Calculated properties

- SrCd₂As₂ (P3̄m1), hole transport: r2SCAN + SOC (remark: The undoped crystal's own electrons and holes change the coefficient by 10 μV/K or more up to 10¹⁸ per cm³ at 900 K, and the second set's often at heavier doping and lower temperature too. Those values hang on the gap, and on giving electrons and holes the same relaxation time. r2SCAN usually makes a gap too narrow. HSE06 gives these bands a gap of 0.84 eV) highest power factor over relaxation time (with a coefficient of at least 100 microvolt per K, 300 K) 5.0 ×10¹⁰ W/(m K² s), highest power factor over relaxation time (with a coefficient of at least 100 microvolt per K, 600 K) 18 ×10¹⁰ W/(m K² s), highest power factor over relaxation time (with a coefficient of at least 100 microvolt per K, 900 K) 40 ×10¹⁰ W/(m K² s)
- LaPd₄Te₂ (P4₂/mnm): r2SCAN meta-GGA quadrupole coupling size (Pd) 36.9 MHz, highest NQR line (Pd) 10.1 MHz, field gradient Vzz (Te) -29.0 ×10²¹ V/m², field gradient's asymmetry (Te) 0.23
- Rb₂S (rubidium sulfide) (Pnma): r2SCAN+rVV10 gap slope with pressure 196 meV/GPa, theoretical gap slope with log volume -3.59 eV, theoretical least direct gap slope with log volume -3.59 eV, hydrostatic bulk modulus 18.3 GPa
- NiCu2Al6 (Immm): r2SCAN meta-GGA elastic constant (C11) 195 GPa, elastic constant (C12) 73.9 GPa, elastic constant (C13) 64.8 GPa, elastic constant (C22) 181 GPa, elastic constant (C23) 76.4 GPa, elastic constant (C33) 193 GPa
- LaAu2Ga2 (I4/mmm): r2SCAN meta-GGA resistivity times mean free path along worst axis 25.0 ×10⁻¹⁶ Ω m²
- Sc2Pd4GaSi (Amm2): r2SCAN meta-GGA states at the Fermi level 0.32 per eV per atom
- NaMgAs (P4/nmm): r2SCAN+rVV10 volume 22.6 Å³/atom; vs measured: volume 23.26 Å³/atom (diffraction)
- rutile tin dioxide: r2SCAN meta-GGA shear modulus 98.4 GPa, Young's modulus 255 GPa, Poisson ratio 0.30, density 6.90 g/cm³, hydrostatic bulk modulus 203 GPa, universal anisotropy index 1.6; vs measured: shear modulus 101.8 GPa (single crystal, average of measured elastic constants), Young's modulus 233 GPa, Poisson's ratio 0.29 (298 K), density 6.95 g/cm³ (cassiterite, single crystal), bulk modulus 205 GPa
- Cu₄V₆WTcO₂₄ (P2₁/c): r2SCAN+U+rVV10 density 5.43 g/cm³, energy above competing phases 56 meV/atom
- Hf₂S (dihafnium sulfide) (P6₃/mmc), (101̄2)-oriented surface: r2SCAN+rVV10 surface energy 1.87 J/m2
- EuYbI₄ (P2/m): r2SCAN+rVV10 theoretical band gap 0.58 eV
- Rb₂CuBr₂Cl₂ (Cmce), (001)-oriented surface, Cl-terminated, with Rb₂CuBr₂ beneath: r2SCAN+rVV10 outer atoms move out from slab middle (Cl) -0.06 Å
- Cs₂PdF₆ (P3̄m1), P = 5 GPa: r2SCAN+D3(BJ) lowest optical phonon at the zone centre (negative if imaginary) 83.16 cm⁻¹, mean electronic relative permittivity 2.852, long-wavelength refractive index (mean over directions) 1.689, birefringence (extraordinary less ordinary index) -0.029
- beta-chromium phosphate: r2SCAN+U shear modulus 88 GPa, Young's modulus 217 GPa
- TaCO₄ (I4₁/a): r2SCAN+rVV10 density 5.19 g/cm³, energy above competing phases 94 meV/atom, cohesive energy 6.83 eV/atom
- Fe7Pt (Im-3m), on the lattice of Fe7Ni: r2SCAN meta-GGA lowest optical phonon at the zone centre (negative if imaginary) 143.3 cm⁻¹